* YPtP (F-43m, cubic): PBEsol theoretical band-gap energy 0.00 eV
* CaGaO (P4/nmm, tetragonal): PBEsol theoretical band-gap energy 0.00 eV
* SiOBr2 (I-4, tetragonal): HSE06 theoretical band-gap energy 6.08 eV
* CuPt-ordered Ga2PAs: SCAN theoretical band-gap energy 1.41 eV; vs measured: Ga2PAs (alloy, F-43m): band gap = 2.0 eV (300 K)
* cubic BaF2 (Fm-3m, cubic), at 8 GPa: HSE06@PBE theoretical band-gap energy 9.34 eV; vs measured: BaF2 (Fm-3m) at ambient pressure: band gap = 10.5 eV
* MgVS2 (R-3m, rhombohedral): HSE06 theoretical band-gap energy 3.06 eV
* RbLuZnSe3 (Cmcm): r²SCAN theoretical band-gap energy 2.64 eV
* Ag2ScAlSe4 (I-4, tetragonal): HSE06 theoretical band-gap energy 2.81 eV
* marcasite FeS2 (Pnnm), at 10 GPa: PBEsol theoretical band-gap energy 0.98 eV
* Bi2MgTe4 (R-3m, rhombohedral): r²SCAN theoretical band-gap energy 1.22 eV
* ZrTi5 (P-6m2): LDA theoretical band-gap energy 0.00 eV
* Bi2TeSe2 (Pnma, orthorhombic): HSE06 theoretical band-gap energy 1.20 eV; vs measured: Bi2TeSe2 (alloy, R-3m): band gap = 0.25 eV (ARPES at 10-80 K)